1. Gd₆IrO₁₂ [R3̄]: r²SCAN antiferromagnetic ordering temperature 34 K, mean-field estimate of the ordering temperature 57 K, Curie–Weiss temperature -29 K, magnon band width 23 meV, maximum spin wave speed c_max 1.1 km s⁻¹, lowest spin-wave speed c_min 0.66 km s⁻¹
2. Na3Sr2OsO6 [C2/m]: r²SCAN antiferromagnetic ordering temperature 17 K, mean-field estimate of the ordering temperature 26 K, Curie–Weiss temperature -34 K, magnon band width 5.3 meV, maximum spin wave speed c_max 3.8 km s⁻¹, lowest spin-wave speed c_min 1.3 km s⁻¹
3. cobaltous carbonate (CoCO₃) [Pnma]: r2SCAN+U antiferromagnetic ordering temperature 39 K, mean-field estimate of the ordering temperature 60 K, Curie–Weiss temperature -52 K, magnon band width 11 meV, maximum spin wave speed c_max 5.6 km s⁻¹, lowest spin-wave speed c_min 2.1 km s⁻¹; vs lab value: CoCO3 (R-3c): Néel temperature 18 K, Curie-Weiss temperature -52 K
4. NaMnBO3 [C2/c]: r2SCAN+U antiferromagnetic ordering temperature 50 K, mean-field estimate of the ordering temperature 130 K, Curie–Weiss temperature -150 K, magnon band width 14 meV, maximum spin wave speed c_max 5.7 km s⁻¹, lowest spin-wave speed c_min 1.0 km s⁻¹
5. Cr₃O₈ [C2/m]: r2SCAN+U+rVV10 antiferromagnetic ordering temperature 4.6 K, mean-field estimate of the ordering temperature 11 K, Curie–Weiss temperature -7.8 K
6. ZnMnAl₄Se₈ [P4̄]: r2SCAN+rVV10 antiferromagnetic ordering temperature 8.8 K, mean-field estimate of the ordering temperature 15 K, Curie–Weiss temperature -22 K, magnon band width 1.9 meV
7. MgMnWO₆ [P4₂nm]: r2SCAN+U antiferromagnetic ordering temperature 30 K, mean-field estimate of the ordering temperature 39 K, Curie–Weiss temperature -1.3 K, magnon band width 9.3 meV, maximum spin wave speed c_max 2.1 km s⁻¹
8. LaRuO4F [C2/m]: r²SCAN antiferromagnetic ordering temperature 21 K, mean-field estimate of the ordering temperature 44 K, Curie–Weiss temperature -38 K, magnon band width 14 meV, maximum spin wave speed c_max 5.8 km s⁻¹, lowest spin-wave speed c_min 2.7 km s⁻¹
9. distorted infinite-layer CaFeO₂: r²SCAN antiferromagnetic ordering temperature 402 K, mean-field estimate of the ordering temperature 579 K, Curie–Weiss temperature -529 K, magnon band width 79 meV, maximum spin wave speed c_max 31 km s⁻¹, lowest spin-wave speed c_min 15 km s⁻¹; vs lab value: Néel temperature 420 K
10. TlCoVCl₆ [C2]: r2SCAN+U+rVV10 antiferromagnetic ordering temperature 6.8 K, mean-field estimate of the ordering temperature 17 K, Curie–Weiss temperature -14 K, magnon band width 4.5 meV, maximum spin wave speed c_max 1.4 km s⁻¹, lowest spin-wave speed c_min 0.60 km s⁻¹